First-principles data

Formula	Symmetry	measured	Functional	Remark	Bulk modulus [GPa]
Co7CuN2	P4/mmm	-	SevenNet-l3i5 (machine-learned potential)	-	194
YZrAu6	Pmm2	-	r2SCAN meta-GGA	-	134
perovskite CaSnO3	-	bulk modulus = 166 GPa (powder, ultrasonic interferometry)	vdW-DF3-opt2	-	153
Sc2NbNi9	P4/mmm	-	r2SCAN meta-GGA	-	181
211 MAX phase V2AlC	-	bulk modulus = 201 GPa (powder, synchrotron X-ray diffraction in diamond-anvil cell)	optB88-vdW	-	172
Ru3O8	P21/c	-	r2SCAN meta-GGA	-	137
MnPd4Ag3	I4/mmm	-	r2SCAN meta-GGA	-	138
CeNi2Al3	P6/mmm	-	r2SCAN meta-GGA	-	115
Y8Ge3Te3Se	R-3m	-	r2SCAN+rVV10	-	65
MnSn2Te4	C2/m	-	r2SCAN+rVV10	-	39
Fe38O39	P-1	-	r2SCAN+U	-	171
YMn2Si2C	P4/mmm	-	r2SCAN meta-GGA	-	124
ferroelectric LiNbO3	R3c	bulk modulus = 114.9 GPa (trigonal, single crystal, 293 K, Hill average of single-crystal constants, adiabatic, resonance)	GGA-PBEsol	-	113
monazite CePO4	-	bulk modulus = 121 GPa (polycrystal)	revPBE+D3	-	109
Ni6IrPd	P4/mmm	-	r2SCAN meta-GGA	-	222
Pt3V2Se8	Pbam	-	r2SCAN meta-GGA	-	34
YNbO4	P2/c	-	GGA-PBEsol	-	161
SrMgAg2Zn2	P-3m1	-	GGA-PBEsol	-	54
LiAlSi2N4	Pbca	-	r2SCAN meta-GGA	-	186
LiSi2O3N	Pc	-	r2SCAN meta-GGA	-	65
CdIr2Sn2	P-3m1	-	GGA-PBEsol	-	149
ordered SrGa1.5Al0.5	P-6m2	-	r2SCAN meta-GGA	-	46
Tm5Pt2	C2/c	-	r2SCAN+rVV10	-	74
Cs2PdPt2Se4	Fmmm	-	GGA-PBEsol	-	21
Ba2ScBiO6	R-3	-	GGA-PBEsol	doubtful: the cell is unstable against strain in DFT	128
LaHf4Se8	R-3m	-	r2SCAN+rVV10	-	54
TaVSiC3	P3m1	-	HSE06 hybrid DFT	-	223
ZnSbN	Cm	-	r2SCAN+rVV10	-	18
MgB2C2	Cmce	-	r2SCAN meta-GGA	-	166
Ni4Ag	I4/m	-	EAM (force field)	-	121
Li3PS4	Pmn21	-	r2SCAN+rVV10	-	35
Al6In2N	Fm-3m	-	GGA-PBEsol	-	66